Compound	Space group	System	Theory	Remark	Total magnetic moment per atom [μB per atom]	experimental value
Hf3Sn2O8	P21/c	-	DFT (r2SCAN)	-	0.00	-
InRh<sub>2</sub>Pu<sub>2</sub>	P4/mbm	(100)-oriented surface, 3.7 Å thick	DFT (LDA)	-	2.12	-
IrGdCl<sub>6</sub>	C2	-	r²SCAN+rVV10	-	0.88	-
wolframite-type MnMoO4	P2/c	-	HSE06+D3	D3 may have made this false; in its own antiferromagnetic order	0.00	-
CrKTe<sub>2</sub>	R-3m	-	hybrid DFT (HSE06)	-	0.75	-
Sn<sub>4</sub>Co<sub>8</sub>Y<sub>3</sub>	P6<sub>3</sub>mc	-	DFT (r2SCAN)	the magnetic order is undecided	0.00	saturation moment per atom = 0.1693 μB (polycrystal, 2 K, isothermal magnetisation)
MnCoO<sub>2</sub>F<sub>2</sub>	Cmmm	with the lattice vectors of CrMnO<sub>2</sub>F<sub>2</sub>	hybrid DFT (HSE06)	-	1.00	-
VTaBa<sub>2</sub>O<sub>6</sub>	I4/mmm	-	r²SCAN+U	-	0.00	-
Ag<sub>3</sub>PS<sub>4</sub>	I-42m	-	r²SCAN+rVV10	-	0.00	-
La<sub>5</sub>Sb<sub>2</sub>Te	P4/mmm	-	DFT (r2SCAN)	-	0.00	-
Na3LiPa2S6	C2/m	-	DFT (r2SCAN)	-	0.00	-
GdNaFr<sub>2</sub>Cl<sub>6</sub>	Fm-3m	-	r²SCAN+rVV10	-	0.70	-
MnAl5	I4/mcm	-	DFT (r2SCAN)	-	0.00	-
Bi<sub>2</sub>Pb<sub>3</sub>Te<sub>2</sub>Se<sub>4</sub>	R-3m	-	HSE06+D3	-	0.00	-
C10H7F2MnO2	P-1	-	r²SCAN+rVV10	-	0.00	-
RhFe<sub>3</sub>	Immm	-	DFT (r2SCAN)	-	2.41	Fe0.75Rh0.25 (alloy): saturation moment per atom = 2.39 μB (0 K)